Computed values

At the PBEsol level, Zr₂Si (dizirconium silicide) (Pnma, No. 62) ((001)-plane biaxial strain: -1.2%) shows a volume of 18.9 Å³/atom. Experimentally, unstrained Zr2Si (I4/mcm) has a volume of 19.39 Å³/atom (diffraction).